When La6C2N [C2/m, No. 12] is calculated with r²SCAN+rVV10, the energy above the hull (EAH) is 3 meV per atom, the cohesion energy is 5.57 eV/atom, the density of states at the Fermi energy is 0.68 per eV per atom, the unrenormalized Sommerfeld coefficient γ0 is 14.40 mJ/(mol K²) and the ρ is 5.96 g/cm³.
When MoW3 [Immm] (-2% biaxial strain in the (010) plane) is calculated with PBEsol+DMFT, the Sommerfeld coefficient γ is 4.576 mJ/(mol K²).
When Ca3GeO4Cl2 [Pnma, No. 62] is calculated with r2SCAN, the Cv (T = 50 K) is 45 J/(mol K), the Cv (T = 100 K) is 109 J/(mol K), the Cv (T = 200 K) is 176 J/(mol K), the Cv (T = 298 K) is 206 J/(mol K), the Cv (T = 600 K) is 236 J/(mol K) and the Cv (T = 1000 K) is 244 J/(mol K).
We ran r2SCAN on Ba3U4N9 [R-3m, No. 166] and found that its energy above the hull (EAH) is 0.0 meV per atom, its cohesion energy is 5.91 eV/atom, its density of states at the Fermi energy is 0.17 per eV per atom, its unrenormalized Sommerfeld coefficient γ0 is 6.2 mJ/(mol K²), its ρ is 8.97 g/cm³ and its ΔHf (incl. SOC) is -1.506 eV/atom.
We ran PBEsol+DMFT on Ca2FeCo3Si2P2 [C2, No. 5] and found that its Sommerfeld coefficient γ is 17.86 mJ/(mol K²).
When Ni8AlB2 [C2/m, No. 12] is calculated with r2SCAN, the energy above the hull (EAH) is 100 meV per atom, the cohesion energy is 5.08 eV/atom, the density of states at the Fermi energy is 0.59 per eV per atom, the unrenormalized Sommerfeld coefficient γ0 is 15.2 mJ/(mol K²) and the ρ is 7.86 g/cm³.
We ran r2SCAN on Ti3Fe [Immm, No. 71] and found that its energy above the hull (EAH) is 37 meV per atom, its cohesion energy is 4.76 eV/atom, its density of states at the Fermi energy is 0.87 per eV per atom, its unrenormalized Sommerfeld coefficient γ0 is 8.24 mJ/(mol K²) and its ρ is 5.48 g/cm³.
We ran PBEsol+DMFT on Ti6HfNb2In3 [Cmmm] and found that its Sommerfeld coefficient γ is 40.15 mJ/(mol K²).
When ordered LaMg0.5Zn1.5In2 [P-4m2, No. 115] is calculated with r2SCAN, the energy above the hull (EAH) is 23 meV per atom, the cohesion energy is 2.84 eV/atom, the density of states at the Fermi energy is 0.30 per eV per atom, the unrenormalized Sommerfeld coefficient γ0 is 3.50 mJ/(mol K²) and the ρ is 6.73 g/cm³.
We ran r2SCAN on VNiRuGa [F-43m, No. 216] and found that its energy above the hull (EAH) is 52 meV per atom, its cohesion energy is 5.00 eV/atom, its density of states at the Fermi energy is 0.16 per eV per atom, its unrenormalized Sommerfeld coefficient γ0 is 1.48 mJ/(mol K²) and its ρ is 9.08 g/cm³.
We ran r2SCAN on MgHfPt2Sb2 [I-42d] and found that its energy above the hull (EAH) is 0.0 meV per atom, its cohesion energy is 5.05 eV/atom, its density of states at the Fermi energy is 0.002 per eV per atom, its unrenormalized Sommerfeld coefficient γ0 is 0.024 mJ/(mol K²), its ρ is 10.91 g/cm³ and its ΔHf (incl. SOC) is -0.949 eV/atom.
When YRuZn [Pnma, No. 62] is calculated with r2SCAN, the energy above the hull (EAH) is 67 meV per atom, the cohesion energy is 4.28 eV/atom, the density of states at the Fermi energy is 0.55 per eV per atom, the unrenormalized Sommerfeld coefficient γ0 is 3.87 mJ/(mol K²) and the ρ is 7.61 g/cm³.
We ran r2SCAN on Y3UZr2N6 [C2/m, No. 12] and found that its energy above the hull (EAH) is 19 meV per atom, its cohesion energy is 6.72 eV/atom, its density of states at the Fermi energy is 0.33 per eV per atom, its unrenormalized Sommerfeld coefficient γ0 is 9.5 mJ/(mol K²), its ρ is 7.84 g/cm³ and its ΔHf (incl. SOC) is -1.907 eV/atom.
When YMgNi [Pmma, No. 51] is calculated with r2SCAN, the energy above the hull (EAH) is 23 meV per atom, the cohesion energy is 3.76 eV/atom, the density of states at the Fermi energy is 0.67 per eV per atom, the unrenormalized Sommerfeld coefficient γ0 is 4.74 mJ/(mol K²) and the ρ is 4.66 g/cm³.
We ran r²SCAN+rVV10 on gallium sesquiselenide (Ga2Se3) [I41md, No. 109] and found that its Cv (T = 50 K) is 44.0 J/(mol K), its Cv (T = 100 K) is 80.5 J/(mol K), its Cv (T = 200 K) is 109.5 J/(mol K), its Cv (T = 298 K) is 117.5 J/(mol K), its Cv (T = 600 K) is 123.0 J/(mol K) and its Cv (T = 1000 K) is 124.0 J/(mol K). Experimentally, Ga2Se3 (cubic zinc blende with disordered cation vacancies, F-43m) has a heat capacity of 120.6 J/(mol K) (powder, 298 K, Tian-Calvet and relaxation calorimetry).
When CdHg3Te4 [I-42m] is calculated with PBEsol, the lowest Γ-point phonon frequency excluding acoustic modes (imaginary reported as negative) is 21.67 cm^-1, the mean coefficient of linear thermal expansion at T = 300 K is 4.852 ×10⁻⁶ K⁻¹, the Grüneisen parameter at 300 K is 0.517, the isobaric heat capacity Cp at T = 300 K is 196.16 J/(mol K) and the entropy S at T = 298.15 K is 415.52 J/(mol K).